DFT results

## BaSrMgAsP in Cmc2_1, #36
HSE06 + SOC results
undoped conductivity over relaxation time (a, 900 K): 0.00099 ×10¹⁸ per Ω m s
undoped conductivity over relaxation time (b, 900 K): 0.00021 ×10¹⁸ per Ω m s
undoped conductivity over relaxation time (c, 900 K): 0.00037 ×10¹⁸ per Ω m s

## Ba2Ag2TeSF2 in P4mm, #99
r²SCAN results
formation energy: -2.22 eV/atom

## D022 VPd3 in I4/mmm, #139, +1% (001) biaxial strain
HISS results
remark: doubtful
volume: 15.1 Å³/atom
experimental value: unstrained VPd3 (I4/mmm): volume = 14.34 Å³/atom (diffraction)

## ZnIn3 in R-3m, #166
r²SCAN results
states at the Fermi level: 0.37 per eV per atom

## Ba2ZnSi2O7 in C2/c, Zn vacancy
r²SCAN with HSE06 band edges results
emission width at 300 K (electron capture at charge -1): 0.76 eV

## KLaP2S6 in P2_1/c, #14
r²SCAN results
mean longitudinal polar phonon: 26 meV

## CoTiN2 in I-42d, #122
r²SCAN results
density: 4.90 g/cm³
energy above competing phases: 140 meV/atom
cohesive energy: 5.60 eV/atom

## Y2PdAu in P4/mmm, #123
r²SCAN results
calculated band gap: 0.00 eV

## Tl2HgPaBr6 in P1, #1
r²SCAN+rVV10 results
electron mass (at 15° from the normal to the ac plane): 6.7 m_e
electron mass (at 11° from a): 12 m_e
electron mass (normal to the ab plane): 33 m_e

## BiSnSbO6 in P-31c, at 600 K
r²SCAN results
lattice thermal conductivity: 3.1 W/(m K)
isotopically pure lattice thermal conductivity: 3.1 W/(m K)
lattice thermal conductivity in 100 nm grains: 2.7 W/(m K)
lattice thermal diffusivity: 1.1 mm²/s
isochoric heat capacity: 2.81 MJ/(m³ K)
heat capacity weighted anharmonic linewidth percent of frequency: 3.0

## Ce2N2Te in P-3m1, #164
PET-OMat-S (machine-learned potential) results
bulk modulus: 90 GPa

## phosgenite-type lead carbonate bromide
r²SCAN results
nearest neighbours (C–O): 1.28 Å
nearest neighbours (Pb–O): 2.37 Å
nearest neighbours (Pb–Br): 3.14 Å